First-principles data

Ac3Fe2O9 in P-3m1 / r2SCAN+U / shear modulus of elasticity 59 GPa / Young modulus 156 GPa
cubic indium mononitride, holes / r2SCAN + spin-orbit coupling (remark: The undoped crystal's own electrons and holes change the coefficient by 10 μV/K or more up to 10²⁰ per cm³ at 300 K, up to 10²⁰ at 600 K and up to 10²⁰ at 900 K, and the second set's often at heavier doping and lower temperature too. Those values, of which some even have their sign reversed, hang on the gap, and on giving electrons and holes the same relaxation time. r2SCAN can close a real gap. HSE06 gives these bands a gap of 0.48 eV) / (S²σ/τ)_max at T = 300 K 18 ×10¹⁰ W/(m K² s) / (S²σ/τ)_max at T = 600 K 50 ×10¹⁰ W/(m K² s) / (S²σ/τ)_max at T = 900 K 86 ×10¹⁰ W/(m K² s)
YAlO3 in R-3c / r2SCAN shifted to the HSE06 gap / direct absorption edge (α = 1 μm⁻¹) 7.20 eV / calculated E_onset − Eg 0.45 eV / direct absorption edge (α = 10 μm⁻¹) 7.28 eV / absorption coefficient at 589 nm from direct transitions 0.00 per μm / limiting efficiency of a 0.5-micrometre-thick solar cell based on the direct absorption spectrum 0.0 %
CuGePS in R3m, at 300 K / r²SCAN / lattice thermal conductivity 19 W m⁻¹ K⁻¹ / lattice thermal conductivity without isotope scattering 19 W m⁻¹ K⁻¹ / polycrystalline lattice thermal conductivity (100 nm grain size) 8.0 W m⁻¹ K⁻¹ / lattice contribution to the thermal diffusivity 9.5 mm²/s / isochoric heat capacity per unit volume 1.97 MJ/(m³ K) / heat-capacity-weighted phonon–phonon linewidth in per cent of frequency 1.2
YAu3Al7 in R-3c / r²SCAN / interband ε2 averaged over 800–2500 nm 25
rhombohedral CuGeAsS in R3m, conduction electrons / HSE06 + spin-orbit coupling / (S²σ/τ)_max at T = 300 K 9.8 ×10¹⁰ W/(m K² s) / (S²σ/τ)_max at T = 600 K 30 ×10¹⁰ W/(m K² s) / (S²σ/τ)_max at T = 900 K 59 ×10¹⁰ W/(m K² s)
monoclinic La₆AsP₂Se₃ in C2/m / r2SCAN+rVV10 / C11 168 GPa / C12 26.1 GPa / C13 31.0 GPa / C22 131 GPa / C23 71.5 GPa / C33 124 GPa
monoclinic MoPdAg₂ in P2₁/m / r²SCAN / cell volume per atom 16.3 Å³ per atom
monoclinic MgAg₂Au₈ in C2/m / r²SCAN / C44 42.6 GPa / C55 23.3 GPa / C66 41.9 GPa / C15 -5.4 GPa / C25 -1.3 GPa / C35 7.2 GPa
spinel cadmium gallium oxide / HSE06 / calculated bandgap 3.40 eV; vs lab value: band gap 3.5 eV (powder, diffuse reflectance)
orthorhombic magnesium silicon nitride / r²SCAN / fixed-lattice dE_CBM/dT at 300 K -0.26 meV/K / fixed-lattice zero-point renormalisation of the conduction band edge -190 meV / fixed-lattice ΔE_CBM(300 K) -227 meV
monoclinic Ca₂SiSe₅ in Cm / GGA-PBEsol (remark: doubtful: the gap is so narrow that the bands may be inverted) / effective mass of electrons 0.24 m0
trigonal Ga₃Mo₄Se₁₀S in P321 / r2SCAN+rVV10 / calculated bandgap 1.18 eV
orthorhombic strontium tellurate (SrTeO₄) in Pbcn, Sr interstitial (Srᵢ), in the growth that favours it most / r2SCAN with HSE06 band edges (remark: further charges may be stable) / formation energy with the Fermi level at midgap 1.56 eV
rhombohedral Ac₂ZnCoO₆ in R3̄ / HSE06 / calculated lowest direct bandgap 2.47 eV / calculated band gap with SOC 1.97 eV
triclinic Sr₄CuMn₂O₉ in P1 / r2SCAN+U / formation energy relative to the convex hull 0.0 meV/atom / density ρ 5.33 g/cm3